Calculated properties

With r²SCAN, we obtain for Sc6GeS4 (space group Cmcm) a states at the Fermi level of 0.48 per eV per atom. Calculations on the 193Ir Mössbauer spectrum of NbMnNiIr (space group Pmmm) with r²SCAN yield an isomer shift against Ir metal (Ir) of 1.41 mm/s. With r2SCAN+rVV10, we obtain for SrCa8Bi6 (space group R-3, no. 148) an elastic constant (C11) of 57.4 GPa, an elastic constant (C12) of 26.4 GPa, an elastic constant (C13) of 25.2 GPa, an elastic constant (C33) of 30.3 GPa, an elastic constant (C44) of 24.5 GPa and an elastic constant (C14) of 0.0 GPa. Calculations on C substituting for N (site 2 of 2) in CdSiN2 (space group Pna21) (1 in 16) with HSE (remark: doubtful) yield a calculated widest gap near the Fermi level of 1.194 eV. With r2SCAN+U, we obtain for Zn2CrWO6 (space group P2_1/c, no. 14) a Curie temperature of 90 K, a mean field temperature of 139 K, a Curie Weiss temperature of 87 K, a magnon bandwidth of 94 meV, a spin wave stiffness of 72 meV Å² and an exchange stiffness of 1.1 pJ/m. With r²SCAN, we obtain for La2GaSbO7 (space group Imma) a volume of 13 Å³ per atom. Calculations on K5H3F2 (space group C2/m, no. 12) with r²SCAN yield a volume of 21 Å³ per atom. With GGA-PBEsol, we obtain for ZnTi5N6 (space group C2/m, no. 12) a shear modulus of 176 GPa and a Young's modulus of 438 GPa. With r²SCAN, we obtain for Y3Ni2Ga7 (space group Cmmm) a superconducting gap of 0.14 meV, a gap spread of 60 %, a London penetration depth of 57 nm, a coherence length of 540 nm, a Sommerfeld coefficient with phonon enhancement of 19 mJ/(K² mol of formula units) and a states of both spins at Fermi level of 0.45 per eV per atom. Calculations on ZrNi2Si2 (space group I4/mmm, no. 139) (-2.25% biaxial strain in the (110) plane, other dimensions held) with GGA-PBEsol yield a lowest optical phonon at the zone centre (negative if imaginary) of 179.1 cm⁻¹. Calculations on S0.41As0.31Se0.28 glass with r²SCAN (remark: a learned potential made the glass) yield a static dielectric constant of 9.19. Calculations on PdSi (space group P6_3/mmc, no. 194) (at 3 GPa) with DFT-LDA yield a volume of 15 Å³ per atom. In the lab, PdSi (Pnma) at ambient pressure shows a volume of 14.65 Å³/atom (diffraction). With r²SCAN, we obtain for Ac2ScInO6 (space group P2_1/c, no. 14) an electrons per atom (filled shells, Sc 3d) of 1.2, a band centre from the valence band top (filled shells, Sc 3d) of -2.19 eV, an electrons per atom (filled shells, In 5s) of 0.5, a band centre from the valence band top (filled shells, In 5s) of -4.83 eV, an electrons per atom (filled shells, In 5p) of 0.7 and a band centre from the valence band top (filled shells, In 5p) of -2.90 eV. With r²SCAN, we obtain for a CaAuIn(100) slab (space group Pnma, no. 62) (7.3 Å film) a work function of 2.8 eV. With LMBJ, we obtain for Zn5In2S8 (space group I-4m2) a calculated smallest direct gap of 2.763 eV. Measurements on Zn5In2S8 (P3m1) find a band gap of 2.88 eV (powder, diffuse reflectance). With GFN1-xTB (tight binding), we obtain for TaRu7 (space group P-6m2) a volume of 14 Å³ per atom. With r²SCAN, we obtain for BaLaGe (space group P4/nmm, no. 129) a net moment of 0.0 μB per atom. Calculations on cubic V3Si with r²SCAN yield a density of states within about 0.2 eV of the Fermi level of 1.442 states/eV per atom. Calculations on La2GdMg3Rh2Pt (space group Amm2, no. 38) with r²SCAN yield a states at Fermi level with spin-orbit coupling of 0.55 per eV per atom. With r2SCAN+rVV10 with HSE06 band edges, we obtain for a tellurium self-interstitial in wurtzite ZnTe (in the growth that favours it most) a formation energy with Fermi level at valence band top (charge +2) of 2.39 eV, a formation energy with Fermi level at valence band top (charge +1) of 2.25 eV, a formation energy with Fermi level at valence band top (charge 0) of 2.60 eV, a formation energy with Fermi level at valence band top (charge -1) of 4.89 eV and a formation energy with Fermi level at valence band top (charge -2) of 6.85 eV. With r2SCAN+rVV10 and HSE06, we obtain for Na6MnSe4 (space group P6_3mc, no. 186) a highest polar longitudinal frequency of 257 cm-1. With r²SCAN, we obtain for CaAlSiH (space group P3m1, no. 156) a nearest neighbours (Al–H) of 1.73 Å, a nearest neighbours (Ca–H) of 2.42 Å and a nearest neighbours (Al–Si) of 2.44 Å. With r2SCAN+rVV10, we obtain for ScIrSbTe5 (space group C2/m, no. 12) a density of 7.32 g/cm³, an energy above competing phases of 68 meV/atom, a cohesive energy of 3.96 eV/atom and a states at Fermi level of 0.21 per eV per atom. Calculations on Sr3Cr2O8 (space group R-3m, no. 166) (-0.75% uniaxial strain along [0001]) with r²SCAN yield a net moment of 0.2 μB per atom. In the lab, unstrained Sr3Cr2O8 (monoclinic, orbitally ordered, C2/c) shows a saturation moment per atom of 0.1515 μB (single crystal, in a saturating field, 1.5 K, pulsed high-field magnetisation). Calculations on In2TiS3 (space group P2_1/m, no. 11) with HSE yield a calculated band gap of 0.0 eV. With GGA-PBEsol, we obtain for cubic ZnS (+2% uniaxial strain along [110]) a volume of 19 Å³ per atom. When unstrained ZnS (F-43m) is measured, the volume is 19.84 Å³/atom (diffraction). With r2SCAN+rVV10, we obtain for RbK2Ag3Bi2 (space group R-3m, no. 166) an energy above hull of 0.0 meV/atom, a cohesive energy of 2.48 eV/atom, a density of 5.92 g/cm³ and a formation energy with spin-orbit coupling of -0.310 eV/atom. With HISS, we obtain for FePtNi10 (space group C2/m, no. 12) (-1.6% uniaxial strain along [010]) a calculated band gap of 0.0 eV. With r²SCAN, we obtain for Ti2Fe2CoRhGa2 (space group P-4m2, no. 115) a resistivity times mean free path along worst axis of 347 ×10⁻¹⁶ Ω m². With r2SCAN + SOC, we obtain for WTe2 (space group Pmn21) (remark: The undoped crystal's own electrons and holes change the coefficient by 10 μV/K or more up to 10²⁰ per cm³ at 300 K, up to 10²¹ at 600 K and up to 10²¹ at 900 K, and the second set's often at heavier doping and lower temperature too. Those values, of which some even have their sign reversed, hang on the overlap, and on giving electrons and holes the same relaxation time. r2SCAN can close a real gap. HSE06 gives these bands no gap) a undoped Seebeck coefficient with scattering by density of states (300 K) of -65 μV/K, a undoped Seebeck coefficient with scattering by density of states (600 K) of -75 μV/K and a undoped Seebeck coefficient with scattering by density of states (900 K) of -60 μV/K. Calculations on CsK2Cd2Cl7 (space group I4/mmm, no. 139) with r2SCAN+rVV10 yield a hole mass (in the ab plane) of 1.6 m_e and a hole mass (along c) of 11 m_e. Calculations on PbYSbI2 (space group P3m1, no. 156) with r2SCAN+rVV10 shifted to the HSE06 gap yield a refractive index at long wavelengths of 2.93, an electronic permittivity of 8.56, a refractive index at 589 nm of 3.44, a birefringence at long wavelengths of 0.059, a birefringence at 589 nm of 0.197 and an onset of direct absorption at 1 per μm of 2.54 eV.